Electron affinity
- phosphorus: 0.75 eV
- sulfur: 2.08 eV
- chlorine: 3.61 eV
- argon: no stable anion
- potassium: 0.50 eV
- calcium: 0.025 eV